GGA-PBEsol run on WNb3 (space group P4/mmm) finished: theoretical band gap = 0.0 eV
r²SCAN run on hexagonal close-packed Li, uniaxially strained by +3% along [0001] finished: theoretical band gap = 0.0 eV; vs measured: unstrained Li (bcc, Im-3m): band gap 0 eV (a metal, no gap)
r²SCAN run on In3Ho (space group Pm-3m, No. 221) (remark: 4f levels left out) finished: theoretical band gap = 0.0 eV
LAK run on VTa (space group Pm-3m, No. 221) finished: theoretical band gap = 0.0 eV
GGA-PBE run on Mg3CdTe4 (space group Cm) finished: theoretical band gap = 1.7 eV; vs measured: Mg3CdTe4 (alloy, F-43m): band gap 2.8 eV (film)
GGA-PBEsol run on LiCuAl (space group P63/mmc) finished: theoretical band gap = 0.0 eV
HSE run on Li7Ge2AsO10 (space group C2/m) finished: theoretical band gap = 5.5 eV
GW (G₀W₀@r2SCAN) run on GaInZnS4 (space group R3m, No. 160), start: r²SCAN finished: theoretical band gap = 1.2 eV
GGA-PBEsol run on NiPd (space group P-6m2, No. 187), biaxially strained by +2.25% in the (10-10) plane, cell otherwise fixed finished: theoretical band gap = 0.0 eV
GGA-PBEsol run on KCdBi (space group P4/nmm) finished: theoretical band gap = 0.0 eV
HSE run on AgTlF6 (space group P-1, No. 2) finished: theoretical band gap = 2.8 eV
HSE06@PBE run on AlIn2N3 (space group P3m1, No. 156) finished: theoretical band gap = 1.3 eV